First-principles data

With TASK, we obtain for the (11-20) facet of Ce2N2Se [P-3m1, trigonal] (7.8 Å thick layer) a calculated smallest direct gap of 1.560 eV.

With DFT (r2SCAN), we obtain for SnGeSi6 [P-42m, tetragonal] a calculated smallest direct gap of 0.325 eV.

Calculations on an ultrathin sheet of ZrBrCl [R3m, rhombohedral] (1L) with N12-SX yield a calculated smallest direct gap of 2.146 eV.

Calculations on antifluorite rubidium oxide [Fm-3m, cubic] with evGW@r2SCAN yield a calculated smallest direct gap of 4.264 eV.

Calculations on zinc zirconate (ZnZrO3) [R3c, rhombohedral] with r2SCANh yield a calculated smallest direct gap of 5.280 eV.

With hybrid DFT (HSE06), we obtain for Cu2CdSiSe2Te2 [Fmm2] a calculated smallest direct gap of 1.208 eV.

With hybrid DFT (HSE06), we obtain for Cs2Hg2Se3 [C2/m, monoclinic] a calculated smallest direct gap of 1.116 eV.

With evGW0@r2SCAN, we obtain for 2H-WTe2 [P63/mmc] a calculated smallest direct gap of 1.384 eV.

When InN (zincblende, F-43m) at ambient pressure is measured, the band gap is 0.61 eV (direct). Calculations on indium nitride (InN) [F-43m, cubic] (pressurized to 5 GPa) with hybrid DFT (HSE06) yield a calculated smallest direct gap of 0.660 eV.

Experimentally, PbSe0.5Te0.5 (alloy, Fm-3m) has a band gap of 0.3 eV (300 K, optical gap). Calculations on Pb2SeTe [P-3m1, trigonal] with DFT (PBEsol) yield a calculated smallest direct gap of 0.846 eV.

With r2SCAN+D3(BJ), we obtain for potassium metagallate (KGaO2) [I-42d, tetragonal] a calculated smallest direct gap of 3.936 eV.

Calculations on B7N5P2 [R3m] (-1.5% biaxial strain in the (11-20) plane) with GFN1-xTB (tight binding) yield a calculated smallest direct gap of 1.874 eV.

With DD-RSH-CAM, we obtain for CuGaC4N4 [P-43m, cubic] (under uniaxial strain of -0.75% in the [111] direction) (remark: doubtful: differences from other cells or methods may come from unequal k-meshes, smearings or other settings) a calculated smallest direct gap of 7.457 eV.

In experiments on Si (diamond, Fd-3m), the smallest direct gap is 3.4 eV (approximate). Calculations on bct silicon [I4/mmm, tetragonal] with hybrid DFT (HSE06) yield a calculated smallest direct gap of 0.978 eV.

With hybrid DFT (HSE06), we obtain for the (110) facet of In2TeS [Pmn21, orthorhombic] (6.3 Å thick layer) a calculated smallest direct gap of 2.285 eV.

Calculations on LaAsO4 [I41/a] with hybrid DFT (HSE06) yield a calculated smallest direct gap of 6.276 eV.

Calculations on Li3PSe4 [Pmn21] with GW (G₀W₀@r2SCAN) yield a calculated smallest direct gap of 3.672 eV.

With CAM-B3LYP+SOC, we obtain for Pb5S2Se3 [I4/mmm, tetragonal] a calculated smallest direct gap of 2.389 eV.

In the lab, GaSe (R3m) shows a band gap of 2.1 eV (Photoluminescence). Calculations on γ-gallium selenide [R3m, rhombohedral] with GLLB-SC yield a calculated smallest direct gap of 1.836 eV.

With HISS, we obtain for the (010) surface of NbVO5 [P21/m] (7.4 Å film) a calculated smallest direct gap of 4.314 eV.

As measured, Zn0.8Mg0.2O (alloy, Fm-3m) has a smallest direct gap of 4.73 eV (film, abstract says band gap). With GW (G₀W₀@r2SCAN), we obtain for MgZn4O5 [I4/mmm, tetragonal] (+0.75% equibiaxial strain in (100)) a calculated smallest direct gap of 4.034 eV.

With HISS, we obtain for Be2SnSiAs4 [I-4, tetragonal] (-1.6% equibiaxial strain in (110)) a calculated smallest direct gap of 1.675 eV, an energy relative to the unstrained cell of 6.220 meV/atom and a mean in-plane stress, positive in tension of -3.142 GPa.

With B1WC, we obtain for silver dicyanamide (AgC2N3) [Pnma, orthorhombic] (-1% equibiaxial strain in (001)) a calculated smallest direct gap of 4.979 eV.

With QSGW, we obtain for POF [P21, monoclinic] a calculated smallest direct gap of 8.015 eV.